Simulation summary

Compound  Space group  Case  Theory  Sommerfeld coefficient [mJ/(mol K²)]  lab value
cubic AlCoPdSc(110) surface  F-43m  4.3 Å film  PBEsol+DMFT  7.928  -
trigonal N4NbVZr2  P3m1  -  PBEsol+DMFT  12.104  -
cubic Ga4Mn  Im-3m  -1% biaxial strain in the (001) plane  PBEsol+DMFT  18.405  Ga4Mn (Im-3m): Sommerfeld coefficient = 9.15 mJ/(mol K²) (at low temperatures, by relaxation calorimetry, on several crystals glued together)
hexagonal Ba2NiPdSb2  P-6m2  +1.2% biaxial strain in the (0001) plane  PBEsol+DMFT  48.660  -